* Mg2Ru5GaB2 (#26): r2SCAN meta-GGA field gradient Vzz (Ga) -2.47 ×10²¹ V/m², field gradient's asymmetry (Ga) 0.98, quadrupole coupling size (Ga) 10.2 MHz, highest NQR line (Ga) 5.87 MHz
* TaNbNi2Ga2 (P-4m2): PBE0-1/3 calculated band gap 1.01 eV
* Ag2B2MnO6 (#148): vdW-DF-cx largest spin moment on one atom 2.637 μB
* USc2NbC4 (P2/m): r2SCAN meta-GGA field gradient Vzz (Nb) -6.70 ×10²¹ V/m², field gradient's asymmetry (Nb) 0.29, quadrupole coupling size (Nb) 51.8 MHz, highest NQR line (Nb) 8.58 MHz
* HgZnTe2 (#26), (010) surface, HgTe-terminated, with Zn beneath: r2SCAN+rVV10 outer atoms move out from slab middle (Te) 0.24 Å, outer atoms move out from slab middle (Hg) -0.64 Å
* Ti2Ag3 (#12): EAM (force field) (remark: without LO-TO splitting) highest zone-center phonon 241 cm⁻¹
* LaNbO4(010) [C2/c] covered by Ni3Sn4(20-1) [C2/m]: r2SCAN+rVV10 shortest distance across 2.00 Å, interface dipole 0.88 eV
* C22H28Cd2Cl2N4O6 (#2): HSE06 hybrid DFT calculated least direct gap 4.64 eV, calculated band gap with spin-orbit coupling 4.64 eV
* Y2HgO4 (#12): r2SCAN meta-GGA nearest neighbours (Hg–O) 1.99 Å, nearest neighbours (Y–O) 2.21 Å
* Sr4SnPbS6 (#5): BLYP (remark: doubtful: it includes the strain energy of another functional's geometry) energy of mixing from Sr2SnS3 and Sr2PbS3 in the C2/c structure 0.012 meV/atom
* Sc5Si2S2 (#64): r2SCAN meta-GGA elastic constant (C11) 194 GPa, elastic constant (C12) 49.8 GPa, elastic constant (C13) 58.0 GPa, elastic constant (C22) 190 GPa, elastic constant (C23) 26.9 GPa, elastic constant (C33) 194 GPa
* Cd4ZnSe5 (R3m), self-trapped electron: r2SCAN+rVV10 (remark: no self-trapped carrier was found) trapping energy 0.00 eV
* PtAu2F6 (#14), conduction-band electrons: r2SCAN with spin–orbit coupling (remark: The undoped crystal's own electrons and holes change the coefficient by 10 μV/K or more up to 10¹⁹ per cm³ at 600 K and up to 10²⁰ at 900 K, and the second set's often at heavier doping and lower temperature too. Those values, of which some even have their sign reversed, hang on the gap, and on giving electrons and holes the same relaxation time. r2SCAN usually makes a gap too narrow. HSE06 gives these bands a gap of 1.52 eV) highest power factor over relaxation time (300 K) 13 ×10¹⁰ W/(m K² s), highest power factor over relaxation time (600 K) 27 ×10¹⁰ W/(m K² s), highest power factor over relaxation time (900 K) 36 ×10¹⁰ W/(m K² s)
* K2SrV4O12 (P4/nbm): r2SCAN meta-GGA vibrational free energy (50 K) 68 meV/atom, vibrational free energy (100 K) 66 meV/atom, vibrational free energy (200 K) 53 meV/atom, vibrational free energy (298 K) 33 meV/atom, vibrational free energy (600 K) -65 meV/atom, vibrational free energy (1000 K) -250 meV/atom
* beta-magnesium silver antimonide: WC volume 22.1 Å³ per atom; vs expt.: MgAgSb (I-4c2): volume 22.27 Å³/atom (diffraction)
* Na4BaSb2 (#166), at the lattice parameters of Na4BaAs2: DFT (PBEsol) lowest optical phonon at the zone centre (negative if imaginary) 45.70 cm⁻¹
* SrLuZn2Ga2 (P-3m1): SevenNet-l3i5 (machine-learned potential) lowest optical phonon at the zone centre (negative if imaginary) 73.54 cm⁻¹
* KCdCrF6 (#163): r2SCAN+U mean spins with what they induce (Cr) 3 μB
* La2Pd3InGa4 (#115): r2SCAN meta-GGA resistivity times mean free path along worst axis 38.1 ×10⁻¹⁶ Ω m²
* Ti4AlSi7 (#119): r2SCAN meta-GGA magnetic moment 0.00 μB per atom
* SrCaZnGa (Amm2): DFT (PBEsol) volume 27.3 Å³ per atom
* Ti4Pd5 (P63/mcm): r2SCAN meta-GGA formation energy -0.52 eV per atom
* Hf4Se (#122), (001) surface: r2SCAN meta-GGA work function 3.37 eV
* C5FeO5 (#15), biaxially strained by -1.2% in the (100) plane: HSE06+D3 electron effective mass 3.02 electron masses